Simulation summary

We ran r²SCAN on V5Si [Cmmm] and found that its average volume per atom is 13.1 A^3/atom.
We ran r²SCAN on monoclinic Fe16SiC4 [C2/m] and found that its average volume per atom is 10.3 A^3/atom.
When HfV2N3 [P21/m] is calculated with HSE, the average volume per atom is 9.7 A^3/atom.
When C6H4N6 [P21/c] is calculated with r2SCAN+rVV10, the average volume per atom is 10.6 A^3/atom. As measured, it has a volume of 11.14 Å³/atom (100 K, diffraction).